Sb2S3 (R-3c); PBE0; calculated energy band gap: 2.28 eV [observed: Sb2S3 (antimonite, Pnma): band gap = 1.7 eV]
PtPS4 (0 1 -1) surface (P-1), S-terminated, with S and 2 S beneath; r²SCAN+rVV10; specific surface energy: 0.13 J/m²
SrYO2 (C2/m); r²SCAN; density: 4.50 g/cc; decomposition energy (negative if stable): 78 meV atom⁻¹; cohesive energy E_c: 5.99 eV/atom; D(E_F): 0.10 per eV per atom
AlP(110) [F-43m]/Bi2SiO5(110) [Cmc2_1] junction; r²SCAN+rVV10; work of separation W_sep: 1.89 J/m²; minimum interfacial distance: 1.79 Å; interface dipole potential step ΔV: 2.20 eV
BaZnPF (P4/nmm); r²SCAN; √⟨u²⟩ per Cartesian component for Ba at 0 K: 0.038 Å; √⟨u²⟩ per Cartesian component for Zn at 0 K: 0.048 Å; √⟨u²⟩ per Cartesian component for P at 0 K: 0.052 Å; √⟨u²⟩ per Cartesian component for F at 0 K: 0.064 Å
TlSe-type TlInS2 (I4/mcm); HSE; calculated minimum direct band gap: 1.40 eV; calculated band gap in the presence of spin-orbit coupling: 1.18 eV; calculated smallest direct gap including spin–orbit coupling (SOC): 1.18 eV [observed: TlInS2 (C2/c): band gap = 2.2 eV (indirect); TlInS2 (monoclinic layered, C2/c): smallest direct gap = 2.28 eV (300 K, optical measurements)]
Na2Ca2Ta3O10 (I4/mmm); r²SCAN; average partial charge on sodium by Bader partitioning: 0.90 e; average partial charge on calcium by Bader partitioning: 1.64 e; average partial charge on tantalum by Bader partitioning: 2.87 e; average partial charge on oxygen by Bader partitioning: -1.37 e
MgRh2Sn4 (R-3m); r²SCAN; real part of the dielectric function at 633 nm: -4.4; ε_2 at 633 nm: 12